First-principles data

1. Nb₃Ti₃Ge₂Si in P6̄2m, hexagonal: r2SCAN bulk modulus 172 GPa
2. GaRhZrMg in F4̄3m, cubic: r2SCAN colour CIELAB (L*) 74, colour CIELAB (a*) -1, colour CIELAB (b*) 3, colour CIELAB (C*) 3
3. MnZnBaTe₃ in Cmcm, orthorhombic: r2SCAN+rVV10 net magnetic moment 0.0 μB per atom
4. melt-quenched amorphous Te₀.₄₃Ge₀.₃Se₀.₂₇: r2SCAN+rVV10 (remark: a learned potential made the glass) harmonic heat capacity (100 K) 0.190 J/(g K), harmonic heat capacity (150 K) 0.219 J/(g K), harmonic heat capacity (200 K) 0.233 J/(g K), harmonic heat capacity (250 K) 0.240 J/(g K), harmonic heat capacity (300 K) 0.244 J/(g K), harmonic heat capacity (400 K) 0.249 J/(g K)
5. Gd2TeO6 in P212121: HSE06 formation energy -2.6 eV per atom
6. V₂TiScP₂ in I4mm, tetragonal, on the lattice of ScZrV2P2: r2SCAN mean distance to the nearest neighbour 2.583 Å, mean distance from the Ti site to its 13 nearest neighbours 2.963 Å
7. IrScCa₂O₆ in P2₁/c, monoclinic: r2SCAN log moment slope with log volume 0.07
8. ZnMg₂O₃ in P3̄m1, trigonal: a hybrid's calculation of manganese's light (HSE06 ΔSCF on r2SCAN+U's structure, scaled to measurement) energy of Mn²⁺'s emission 1.725 eV